DFT results

We ran r²SCAN+rVV10 on amorphous Sb41Se59 (remark: a learned potential made the glass) and found that its optical dielectric constant is 10.4 and its static relative permittivity is 31.2.

When Tl2CuUBr8 in P2/m is calculated with r²SCAN+U shifted to the HSE06 gap, the theoretical excess of the optical onset over the energy gap is 0.05 eV, the direct absorption onset at α = 10 μm⁻¹ is 1.33 eV, the 589 nm absorption coefficient due to k-conserving transitions is 2.2 per μm and the photovoltaic efficiency limit of a 0.5 μm film from direct optical transitions is 30.3 %.

When TiC (100) (Fm3̄m) on an InGaZnO₄ (112̄0) (R3m) substrate is calculated with r²SCAN+rVV10 (remark: this method failed a lab check: work of separation), the ideal work of separation is 1.67 J/m2.

When InGaP2 (alloy, F-43m) is measured, the electron mass is 0.092 m_e (film, optically detected cyclotron resonance). We ran GLLB-SC on InGaP₂ in P3m1, no. 156 (+1.5% biaxial strain in the (0001) plane, other dimensions held) and found that its CBM effective mass is 0.11 m0.

We ran r²SCAN with HSE06 band edges on a vacancy on the hafnium sublattice in OI-hafnium oxide (in the growth that favours it most) and found that its defect formation enthalpy with the Fermi energy at midgap is 2.36 eV.

When A15 Nb₃Te is calculated with PBEsol with spin–orbit coupling, the superconducting gap Δ is 0.45 meV, the relative width of the superconducting gap distribution is 29 %, the London magnetic penetration depth is 54 nm, the coherence length ξ is 150 nm, the phonon-enhanced Sommerfeld coefficient is 8.1 mJ/(K² mol of formula units) and the electronic density of states N(EF) for both spin directions is 0.54 per eV per atom.

We ran rev-vdW-DF2 on tetracyanoethylene (C₆N₄) in P2₁/c, no. 14 and found that its theoretical energy gap is 2.00 eV.

When lanthanum calcium oxyborate (Ca₄LaO(BO₃)₃) in Cm, no. 8 is calculated with r2SCAN meta-GGA, the B0 is 103 GPa.

When the (101) surface of Ge2Si in I41/amd (3.9 Å film, hydrogen-capped) is calculated with HSE06@PBE, the surface ionization energy is 5.32 eV.

When MgTi₂(PO₄)₃(101̄4) in R3̄c, no. 167 (terminated by O over TiO) is calculated with r2SCAN meta-GGA, the vertical relaxation of surface oxygen (negative towards the centre of the slab) is -0.17 Å.

We ran r²SCAN with spin–orbit coupling on YFeO4 in I41/amd and found that its orbital contribution to the O magnetic moment with spins oriented along the c axis is 0.001 Bohr magnetons and its orbital moment of O for a-axis magnetisation is 0.003 Bohr magnetons.

In experiments on CrPt3 (Pm-3m), the ordered moment is 2.22 μB (for Cr, 300 K, ordered alloy) and the ordered moment is 0.27 μB (Cu3Au type, for Pt, ordered state). We ran HSE06 hybrid DFT on L12 CrPt3 in Pm-3m and found that its site-resolved spin magnetic moment of Cr is 3.33 Bohr magnetons and its site-resolved spin magnetic moment of Pt is 0.19 Bohr magnetons.